First-principles data

Crystal  Symmetry  Case  Method  Result  observed
CGeSi<sub>4</sub>Sn<sub>2</sub>  #6  -  LDA  theoretical VBM–CBM gap 0.00 eV  -
CaO<sub>5</sub>Sn<sub>2</sub>  #63  -  r²SCAN  conduction-band effective mass 0.31 m_e  -
AgCrO<sub>4</sub>  #2  start: r²SCAN  G0W0@r2SCAN  CBM exchange splitting ΔE<sub>ex</sub> (G₀W₀/r²SCAN) 0.00 eV; spin splitting ΔE<sub>VBM</sub> (G₀W₀/r²SCAN) 0.00 eV  -
CeFeGe<sub>3</sub>  #107  ε_[001] = +2%, uniaxial  CHGNet 0.3.0 (machine-learned potential)  lowest Γ-point phonon frequency excluding acoustic modes (imaginary reported as negative) 52.42 cm⁻¹  -
ScRhIrIn  F-43m  -  r²SCAN  plasma energy ħω_p 3.07 eV; rms band velocity at the Fermi level 5.37 ×10⁵ m/s; bulk resistivity × electron mean free path 32.8 ×10⁻¹⁶ Ω m²  -
CGa<sub>2</sub>Mo<sub>2</sub>  #194  -  HSE06  theoretical VBM–CBM gap 0.00 eV  band gap 0 eV (metallic, no gap)
Be<sub>4</sub>Ca<sub>2</sub>Pt<sub>5</sub>  #69  -  r²SCAN  color coordinate L* 84; CIE 1976 a* coordinate -1; color parameter b* 5; colour coordinate C* (CIELAB) 5  -
Zn0.109Cd0.891S  F-43m  random alloy  HSE06  bandgap calculated with spin–orbit coupling (SOC) 2.18 eV; theoretical band-gap bowing 0.55 eV  -